tetragonal YAlC (P4/nmm) | r2SCAN | formation energy: -0.43 eV/atom
scheelite lutetium(III) phosphate | PBE | formation energy: -2.87 eV/atom [measured: LuPO4 (I41/amd): formation enthalpy -1956 kJ/mol (powder, 298.15 K, oxide-melt solution calorimetry)]
KH2AsO4 (Fdd2) | r2SCAN | formation energy: -1.47 eV/atom [measured: KH2AsO4 (I-42d): formation enthalpy -271.5 kcal/mol, or -1.472 eV/atom (298 K)]
tetragonal LaSnPb2 (P4/mmm) | SCAN | formation energy: -0.63 eV/atom
tetragonal MgInN (P4/nmm) | r2SCAN+rVV10 | formation energy: -0.53 eV/atom
trigonal Li6Al2Sn (P-3m1) | r2SCAN | formation energy: -0.30 eV/atom
cubic YBi3Te4 (Pm-3m) | PBE | formation energy: -0.33 eV/atom
trigonal ordered AlAs0.5P0.5 (P3m1) | PET-OMAD-S (machine-learned potential) | formation energy: -0.49 eV/atom